According to GGA-PBEsol, K2TiBr6 in I4/m has an E_f of -1.61 eV/atom. In the lab, K2TiBr6 (phase not stated) shows a formation enthalpy of -1493 kJ/mol, or -1.719 eV/atom. At the r2SCAN meta-GGA level, ZnSnSiO5 in #58 shows a volumetric mass density of 4.68 g/cc and a cohesive energy of 5.09 eV/atom. According to r2SCAN+rVV10, a P63/mmc LiO (11-20)/F-43m ZnTe (110) stack has a W_sep of 0.522 J/m², a smallest cross-interface atomic separation of 2.05 Å and an interface dipole of -1.73 eV. At the vdW-DF3-opt1 level, SrPt3B in #99 (remark: doubtful: it includes the strain energy of another functional's geometry) shows an E_f of -0.64 eV/atom. At the SevenNet-l3i5 (machine-learned potential) level, Cu2CoSiS4 in #121 (remark: not the ground state) shows a mean atomic volume of 17.7 Å³ per atom. Measurements on it find a volume of 17.87 Å³/atom (diffraction). At the r2SCAN+D3(BJ)-ATM level, rutile TiO2 in #136 (+5.4% shear strain between [110] and [001]) shows a lowest ω_opt(Γ) (< 0 if imaginary) of -83.68 1/cm, a mean clamped-ion dielectric constant of 7.018 and a n_avg (long-wavelength limit, mean over directions) of 2.649. Experimentally, unstrained TiO2 (rutile, P42/mnm) has an electronic permittivity of 7 and a refractive index of 2.6 (single crystal, at 1000 nm). According to SOGGA11, SnC in #136 has a mean atomic volume of 16.7 Å³ per atom. At the r2SCAN meta-GGA level, Cr4RuIr in #216 shows an imaginary part of the interband dielectric function at 3 eV of 22 and an imaginary part of the interband dielectric function at 5 eV of 13.